Computed values

beta-Sb2Te3 / r²SCAN+rVV10 / interband ε2 (3 eV) 7.7 / interband ε2 (5 eV) 2.1
orthorhombic Ba3CeSe7 (Imm2) / strained cells' stresses (r²SCAN+rVV10) / longitudinal modulus, as AMSET was given it 69 GPa
rhombohedral Cd5Fe18O32 (R3m) / r²SCAN+U / largest atomic moment 4.00 μB / magnetisation 1.09 T / lead of parallel spins over the best other order -97 meV per magnetic atom
hexagonal Hf4GeSiC2 (P-6m2) / DFT (r2SCAN) / absorption of a small sphere in water (400 to 700 nm) 13 μm²/μm³ / absorption of a small sphere in water (700 to 1350 nm) 7.4 μm²/μm³
orthorhombic KCu2S3(111) slab (Cmcm) / DFT (r2SCAN) / work function 4.01 eV
cubic Cu3N / CAM-B3LYP / volume 14.1 Å³/atom; vs lab value: volume = 13.87 Å³/atom (diffraction)
rhombohedral CaNiF6 (R-3) / hybrid DFT (HSE06) / calculated band gap 4.41 eV
GaS/InSe vdW heterojunction / r²SCAN+rVV10 with HSE06 band edges / electron barrier from the lower sheet into the upper 0.527 eV
tetragonal DyFe2Al2B (P4/mmm) / DFT (r2SCAN) (remark: 4f moments left out) / largest atomic moment 1.78 μB / magnetisation 0.00 T / size of the spin polarisation at Fermi level 0.00 % / lead of parallel spins over the best other order -59 meV per magnetic atom
orpiment (As2S3) (P21/c), Sn on As's site, site 4e at 0.38 0.18 0.01 / r²SCAN+rVV10 with HSE06 band edges / emission width at 300 K (electron capture at charge 0) 0.37 eV
orthorhombic NiPt5 (Cmmm) / DFT (r2SCAN) / largest spin moment within a sphere 1.20 μB
MgZn7O8 (Cm), Al on Zn's site, site 2a at 0.58 0 0.67, in the growth that favours it most / r²SCAN with HSE06 band edges (remark: further charges may be stable) / formation energy with Fermi level at valence band top (charge +1) -2.43 eV